HSE06 predicts that tetragonal BiAlPt₂Hf₂ (I4̄2d) has a calculated Eg of 1.14 eV. optB86b-vdW gives IrTe2 (P-3m1) a calculated Eg of 0.00 eV. As measured, IrTe2 (C2/m) has a band gap of 0 eV (a metal, no gap). r2SCAN with HSE06 band edges predicts that a Ge monovacancy in antifluorite magnesium germanide (in the growth limit that most favours this defect) (remark: further charges may be stable) has a formation energy (EF = Eg/2) of 2.01 eV. r2SCAN predicts that SrAg2In2 (Pnma) has a dNN(Ag–In) of 2.76 angstrom and a dNN(Sr–Ag) of 3.29 angstrom. r2SCAN gives Tm2O2(CN2) (P-3m1) (remark: without LO-TO splitting) a maximum zone-center phonon frequency (no LO-TO splitting) of 2145 1/cm. HSE06 predicts that rhombohedral IrGdH₆ (R3̄m) has a calculated Eg (direct) of 3.01 eV and a calculated band gap including spin-orbit coupling of 2.64 eV. r2SCAN + spin-orbit coupling predicts that La2PdO4 (P4/ncc) has a hole-band spin splitting of 0.00 meV, a spin-splitting coefficient αVB of 0.00 eV Å, an energy separation of the spin-split conduction bands of 0.00 meV and a conduction-band spin-splitting coefficient α of 0.00 eV Å. r2SCAN with HSE06 band edges gives F on O's site in Lu4Zr3O12 (P1) (site 1a at 0.07 0.6 0.9) a zero-phonon line (ZPL) for hole capture at q = 0 of 4.62 eV, a structural relaxation energy after a defect of charge 0 captures a hole of 1.11 eV, a mean phonon energy Eph for capture of a hole by the 0 charge state of 54 meV, a lower limit on the Huang–Rhys factor for hole capture by a center of charge 0 of 20.5, a classical activation energy for non-radiative capture of a hole by the defect with charge 0 of 2.79 eV and a PL band maximum ħω_max for radiative capture of a VBM hole in charge state 0 of 3.51 eV. r2SCANh gives monoclinic WV₇Ta₇HfO₄₀ (Cm) a calculated Eg of 3.46 eV. SCAN gives monoclinic Sc₃Te₄ (C2/m) a calculated Eg of 0.00 eV. HSE06 gives a S dopant on an O site (3-fold site) in rhombohedral magnesium orthovanadate (Mg₃V₂O₈) (R3̄m) (1 in every 32 substituted) a length of lattice vector a of 6.044 angstrom, a c-axis length of 13.77 angstrom, a ⟨dNN⟩ at the dopant site of 2.080 angstrom and a lattice volume change on a per-atom basis of 2.155 %. r2SCAN gives monoclinic Zn₉Cu₃Ti (C2/m) a free-carrier plasma frequency of 3.75 eV, an rms band velocity at the Fermi level of 4.61 ×10⁵ m/s, a λ × ρ0 of 17.4 ×10⁻¹⁶ Ω m², a smallest intraband plasma frequency of 3.33 eV, an ωp,max of 4.42 eV and a resistivity–mean free path product along the best axis of 13.3 ×10⁻¹⁶ Ω m². r2SCAN gives tetragonal InAu₂Mg₃ (P4/mmm) an Au 5d electron count per atom (filled states) of 9.8, a centroid of the occupied Au 5d PDOS (EF = 0) of -5.15 eV, an In 5s electron count per atom (filled states) of 1.5, a centroid of the occupied In 5s PDOS (EF = 0) of -5.40 eV, an In 5p electron count per atom (filled states) of 2.8 and a centroid of the occupied In 5p PDOS (EF = 0) of -2.96 eV. HSE06 predicts that Ag3MoI2Br6 (C2/m) has a size of the largest magnetic moment inside any molybdenum atomic sphere of 2.01 μ_B, a size of the largest magnetic moment inside any iodine atomic sphere of 0.23 μ_B and a size of the largest magnetic moment inside any silver atomic sphere of 0.18 μ_B. r2SCAN+rVV10 with HSE06 band edges predicts that Cu₂SiS₃(010) on top of tetragonal HfO₂(100) has a ΔEv (Cu₂SiS₃ relative to HfO₂) of 3.44 eV and a ΔEc (Cu₂SiS₃ relative to HfO₂) of -0.354 eV. r2SCAN+rVV10 predicts that rhombohedral SnIn₄MgSe₈ (R3m) has a shear modulus of 13.0 GPa, a modulus of elasticity of 36.1 GPa, a Poisson's ratio ν of 0.39, a mass per unit volume of 5.44 g/cm^3, a bulk modulus under hydrostatic loading of 55.4 GPa and a universal anisotropy of 2.8. r2SCAN gives Th (Fm-3m) a mass per unit volume of 12.04 g/cm^3, a decomposition energy (negative if stable) of -3 meV per atom, an atomisation energy per atom of 5.94 eV/atom and a D(EF) of 1.16 per eV per atom. In experiments on Th (Fm-3m), the density is 11.72 g/cm³ (ccp) and the cohesive energy is 598 kJ/mol, or 6.2 eV per atom (atomisation enthalpy). r2SCAN gives monoclinic Al₁₂GaMg₁₆ (Cm) a free-carrier plasma frequency of 3.97 eV, an rms band velocity at the Fermi level of 5.84 ×10⁵ m/s, a λ × ρ0 of 20.4 ×10⁻¹⁶ Ω m², a smallest intraband plasma frequency of 3.81 eV, an ωp,max of 4.12 eV and a resistivity–mean free path product along the best axis of 19.4 ×10⁻¹⁶ Ω m². r2SCAN gives cubic AgCu₄Tm (F4̄3m) a shear modulus of 44.9 GPa, a modulus of elasticity of 120 GPa, a Poisson's ratio ν of 0.34, a mass per unit volume of 10.2 g/cm^3, a bulk modulus under hydrostatic loading of 124 GPa and a universal anisotropy of 0.00. r2SCAN predicts that tetragonal Pd₅ZnAs (P4/mmm) (fixed MgPd₅As cell) has a lowest Γ-point phonon frequency excluding acoustic modes (imaginary reported as negative) of 79.84 1/cm. r2SCAN + spin-orbit coupling predicts that monoclinic Al₁₀PtBa₃O₂₀ (C2/m) has a hole-band spin splitting of 0.00 meV, a spin-splitting coefficient αVB of 0.00 eV Å, an energy separation of the spin-split conduction bands of 0.00 meV and a conduction-band spin-splitting coefficient α of 0.00 eV Å. r2SCAN predicts that orthorhombic In₂La₅Ge (Pbam) has an unscreened Drude plasma energy of 1.95 eV, a smallest eigenvalue of the unscreened plasma frequency tensor of 1.55 eV, a lowest bulk plasmon energy of 11.74 eV, a localized surface plasmon resonance quality factor −ε1/ε2 at 633 nm of 0.10, a fraction of incident sunlight absorbed by an opaque specimen of 42 % and a luminous transmittance T_lum for a 10 nm thin film of 25 %. r2SCAN + spin-orbit coupling predicts that holes in orthorhombic inverse perovskite Sr₃SiO (remark: The undoped crystal's own electrons and holes change the coefficient by 10 μV/K or more up to 10¹⁸ per cm³ at 600 K and up to 10¹⁹ at 900 K, and the second set's often at heavier doping and lower temperature too. Those values hang on the gap, and on giving electrons and holes the same relaxation time. r2SCAN usually makes a gap too narrow. HSE06 gives these bands a gap of 0.71 eV) has an absolute Seebeck coefficient S(T = 600 K) at doping level N = 1e+18 cm⁻³ of 495 uV/K, an absolute Seebeck coefficient S(T = 600 K) at doping level N = 1e+19 cm⁻³ of 348 uV/K, an absolute Seebeck coefficient S(T = 600 K) at doping level N = 1e+20 cm⁻³ of 168 uV/K and an absolute Seebeck coefficient S(T = 600 K) at doping level N = 1e+21 cm⁻³ of 46 uV/K. r2SCAN+rVV10 with HSE06 band edges predicts that a 1T-TaS₂ contact to 1L SnS (remark: this method failed a lab check: a barrier's change between two contacts, against spectra) has a Schottky barrier Φn of 1.801 eV and a Schottky barrier Φp of 0.337 eV. HSE06 gives monoclinic Rh₃Fe₄CoZn₄O₁₆ (C2/m) a magnetic moment per atom of 0.00 Bohr magnetons per atom. r2SCAN predicts that tetragonal Al₄Pt₄Pd₅ (I4/m) has a calculated Eg of 0.00 eV. r2SCAN+rVV10 gives tetragonal Hg₂GeSiAs₄ (I4̄) a mean onsite force constant of the mercury atoms of 78 N/m, a mean onsite force constant of the germanium atoms of 174 N/m, a mean onsite force constant of the silicon atoms of 193 N/m and a mean onsite force constant of the arsenic atoms of 161 N/m. HSE06 gives K2Sn2Se5 (C2/c) a calculated Eg (direct) of 1.84 eV and a calculated band gap including spin-orbit coupling of 1.68 eV. r2SCAN predicts that a crystalline Rh₃Cd gate on HfO₂, with 4.5 interfacial O atoms per nm² (remark: a learned potential made the glass; this method failed its lab check) has an effective metal work function of 5.586 eV. PBEsol predicts that a neutral O monovacancy (next to 2 Ni and 1 Te) in monoclinic Ni₃Ag₃TeO₈ (C2/m) (30-atom simulation cell) (remark: doubtful: the average over energy may be far from the value at the Fermi level itself, and can even change the other way) has a spin polarisation near the Fermi level of 47.41 %. HSE06 gives MgTi2Au3 (P4/mmm) (remark: without LO-TO splitting) a maximum zone-center phonon frequency (no LO-TO splitting) of 235 1/cm. r2SCAN gives tetragonal CoFe₄V (P4/mmm) a calculated Eg of 0.00 eV.